Ca$_{2}$LaH$_{7}$ (R3m) / r2SCANh / calculated smallest valence-to-conduction band separation at the same k-point: 2.76 eV / ρ$_{calc}$: 2.96 g/cm³ / decomposition energy ΔE$_{d}$ (compound minus competing phases): 49 meV/atom
Rb$_{5}$Fe$_{2}$O$_{3}$Br$_{5}$ (R$\bar{3}$m) / r2SCAN+rVV10 / calculated smallest valence-to-conduction band separation at the same k-point: 2.63 eV
WOBr3 (Immm) / HSE / calculated smallest valence-to-conduction band separation at the same k-point: 1.29 eV
PdIn2I8 (C2/m) / HSE / calculated smallest valence-to-conduction band separation at the same k-point: 2.02 eV
Li$_{3}$VO$_{4}$ (I$\bar{4}$2m) / r2SCANh / calculated smallest valence-to-conduction band separation at the same k-point: 5.53 eV / ρ$_{calc}$: 2.71 g/cm³ [measured: Li3VO4 (Pmn21): optical gap 3.87 eV (single crystal, UV-visible transmission edge)]
Sr$_{2}$SeI$_{2}$ (P$\bar{3}$m1) / HSE / calculated smallest valence-to-conduction band separation at the same k-point: 4.39 eV
Y$_{2}$HfWO$_{8}$ (C2) / r2SCANh / calculated smallest valence-to-conduction band separation at the same k-point: 4.21 eV / calculated SOC-corrected band gap: 4.04 eV / ρ$_{calc}$: 7.52 g/cm³ / decomposition energy ΔE$_{d}$ (compound minus competing phases): 31 meV/atom
IrGe3P3 (Cm) / HSE / calculated smallest valence-to-conduction band separation at the same k-point: 1.93 eV
KBeSb (P4/nmm) / HSE / calculated smallest valence-to-conduction band separation at the same k-point: 0.60 eV / ρ$_{calc}$: 3.66 g/cm³ / decomposition energy ΔE$_{d}$ (compound minus competing phases): 102 meV/atom
Rb2NiF6 (Fm-3m) / HSE / calculated smallest valence-to-conduction band separation at the same k-point: 4.69 eV
K$_{4}$MnO$_{3}$I$_{2}$ (C2/m) / r2SCAN+rVV10 / calculated smallest valence-to-conduction band separation at the same k-point: 2.97 eV
NaPbLuF$_{6}$ (P3) / PBE0 / calculated smallest valence-to-conduction band separation at the same k-point: 6.95 eV / calculated SOC-corrected band gap: 6.51 eV / ρ$_{calc}$: 7.18 g/cm³ / decomposition energy ΔE$_{d}$ (compound minus competing phases): 22 meV/atom
Sb$_{2}$O$_{3}$ (P4$_{2}$/nmc) / HSE / calculated smallest valence-to-conduction band separation at the same k-point: 2.92 eV [measured: Sb2O3 (Pccn): band gap 3.32 eV (powder, UV-Vis diffuse reflectance)]
Rh$_{2}$S$_{3}$ (R$\bar{3}$c) / HSE / calculated smallest valence-to-conduction band separation at the same k-point: 1.43 eV [measured: Rh2S3 (orthorhombic, Pbcn): band gap 0.8 eV (thermal gap)]
Gd$_{2}$CuO$_{4}$ (I4/mmm) / r²SCAN / calculated smallest valence-to-conduction band separation at the same k-point: 0.98 eV
TlZr2O5F (Cm) / r2SCANh / calculated smallest valence-to-conduction band separation at the same k-point: 3.12 eV / ρ$_{calc}$: 7.43 g/cm³ / decomposition energy ΔE$_{d}$ (compound minus competing phases): 74 meV/atom